Simulation summary

1. MgSb2F12 (space group P-1): r2SCAN+rVV10 vibrational entropy (50 K) 32 J/(mol K), vibrational entropy (100 K) 100 J/(mol K), vibrational entropy (200 K) 237 J/(mol K), vibrational entropy (298 K) 345 J/(mol K), vibrational entropy (600 K) 574 J/(mol K), vibrational entropy (1000 K) 758 J/(mol K)
2. tetragonal RhHg2 (space group #123): r2SCAN vibrational entropy (50 K) 27.6 J/(mol K), vibrational entropy (100 K) 62.4 J/(mol K), vibrational entropy (200 K) 108.3 J/(mol K), vibrational entropy (298 K) 137.1 J/(mol K), vibrational entropy (600 K) 188.7 J/(mol K), vibrational entropy (1000 K) 226.8 J/(mol K)
3. tetragonal ordered Ta1.8Nb0.2O5 (space group #82): r2SCAN vibrational entropy (50 K) 10.5 J/(mol K), vibrational entropy (100 K) 36.4 J/(mol K), vibrational entropy (200 K) 93.8 J/(mol K), vibrational entropy (298 K) 141.4 J/(mol K), vibrational entropy (600 K) 244.3 J/(mol K), vibrational entropy (1000 K) 329.0 J/(mol K)
4. hexagonal Nb5N6 (space group #193): r2SCAN vibrational entropy (50 K) 7 J/(mol K), vibrational entropy (100 K) 36 J/(mol K), vibrational entropy (200 K) 111 J/(mol K), vibrational entropy (298 K) 182 J/(mol K), vibrational entropy (600 K) 343 J/(mol K), vibrational entropy (1000 K) 476 J/(mol K)
5. tetragonal Na4IrO4 (space group #87): r2SCAN vibrational entropy (50 K) 14.4 J/(mol K), vibrational entropy (100 K) 54.9 J/(mol K), vibrational entropy (200 K) 141.3 J/(mol K), vibrational entropy (298 K) 209.7 J/(mol K), vibrational entropy (600 K) 351.0 J/(mol K), vibrational entropy (1000 K) 461.7 J/(mol K)
6. LiDyP4O12 (space group C2/c): r2SCAN vibrational entropy (50 K) 18 J/(mol K), vibrational entropy (100 K) 68 J/(mol K), vibrational entropy (200 K) 178 J/(mol K), vibrational entropy (298 K) 275 J/(mol K), vibrational entropy (600 K) 509 J/(mol K), vibrational entropy (1000 K) 715 J/(mol K)
7. SrVO3 (space group P21/m): r2SCAN+U vibrational entropy (50 K) 7.5 J/(mol K), vibrational entropy (100 K) 28.0 J/(mol K), vibrational entropy (200 K) 70.5 J/(mol K), vibrational entropy (298 K) 105.5 J/(mol K), vibrational entropy (600 K) 181.0 J/(mol K), vibrational entropy (1000 K) 241.5 J/(mol K)
8. SrGe(BO3)2 (space group R-3): r2SCAN vibrational entropy (50 K) 8 J/(mol K), vibrational entropy (100 K) 34 J/(mol K), vibrational entropy (200 K) 93 J/(mol K), vibrational entropy (298 K) 147 J/(mol K), vibrational entropy (600 K) 276 J/(mol K), vibrational entropy (1000 K) 390 J/(mol K)
9. rhombohedral Ta3W(PO4)6 (space group #146): r2SCAN+U vibrational entropy (50 K) 48 J/(mol K), vibrational entropy (100 K) 153 J/(mol K), vibrational entropy (200 K) 374 J/(mol K), vibrational entropy (298 K) 568 J/(mol K), vibrational entropy (600 K) 1017 J/(mol K), vibrational entropy (1000 K) 1408 J/(mol K)
10. monoclinic CeB4O6(OH)2Cl (space group #9): r2SCAN+U vibrational entropy (50 K) 13 J/(mol K), vibrational entropy (100 K) 51 J/(mol K), vibrational entropy (200 K) 131 J/(mol K), vibrational entropy (298 K) 206 J/(mol K), vibrational entropy (600 K) 390 J/(mol K), vibrational entropy (1000 K) 562 J/(mol K)
11. rhombohedral BiSbTe3 (space group #160): r2SCAN+rVV10 vibrational entropy (50 K) 54.5 J/(mol K), vibrational entropy (100 K) 120.5 J/(mol K), vibrational entropy (200 K) 201.0 J/(mol K), vibrational entropy (298 K) 249.5 J/(mol K), vibrational entropy (600 K) 336.0 J/(mol K), vibrational entropy (1000 K) 399.5 J/(mol K)
12. orthorhombic Fe2CuGe2 (space group #51): r2SCAN vibrational entropy (50 K) 12.0 J/(mol K), vibrational entropy (100 K) 47.5 J/(mol K), vibrational entropy (200 K) 111.5 J/(mol K), vibrational entropy (298 K) 156.0 J/(mol K), vibrational entropy (600 K) 240.0 J/(mol K), vibrational entropy (1000 K) 303.0 J/(mol K)
13. monoclinic Y2MoO6: r2SCAN vibrational entropy (50 K) 9.9 J/(mol K), vibrational entropy (100 K) 41.4 J/(mol K), vibrational entropy (200 K) 114.3 J/(mol K), vibrational entropy (298 K) 175.5 J/(mol K), vibrational entropy (600 K) 309.6 J/(mol K), vibrational entropy (1000 K) 418.5 J/(mol K)
14. SrRuOsO6 (space group P312): r2SCAN vibrational entropy (50 K) 16.2 J/(mol K), vibrational entropy (100 K) 50.4 J/(mol K), vibrational entropy (200 K) 121.5 J/(mol K), vibrational entropy (298 K) 182.7 J/(mol K), vibrational entropy (600 K) 317.7 J/(mol K), vibrational entropy (1000 K) 426.6 J/(mol K)
15. tetragonal TlCuSe (space group #129): r2SCAN+rVV10 vibrational entropy (50 K) 43.8 J/(mol K), vibrational entropy (100 K) 83.1 J/(mol K), vibrational entropy (200 K) 130.8 J/(mol K), vibrational entropy (298 K) 159.9 J/(mol K), vibrational entropy (600 K) 211.5 J/(mol K), vibrational entropy (1000 K) 249.6 J/(mol K); vs experiment: standard entropy = 149.9 J/(mol K) (298 K, EMF of cells with a Cu+ solid electrolyte)
16. BiGaO3 (space group Pmc21): r2SCAN vibrational entropy (50 K) 12.0 J/(mol K), vibrational entropy (100 K) 34.0 J/(mol K), vibrational entropy (200 K) 78.5 J/(mol K), vibrational entropy (298 K) 115.0 J/(mol K), vibrational entropy (600 K) 191.5 J/(mol K), vibrational entropy (1000 K) 253.0 J/(mol K)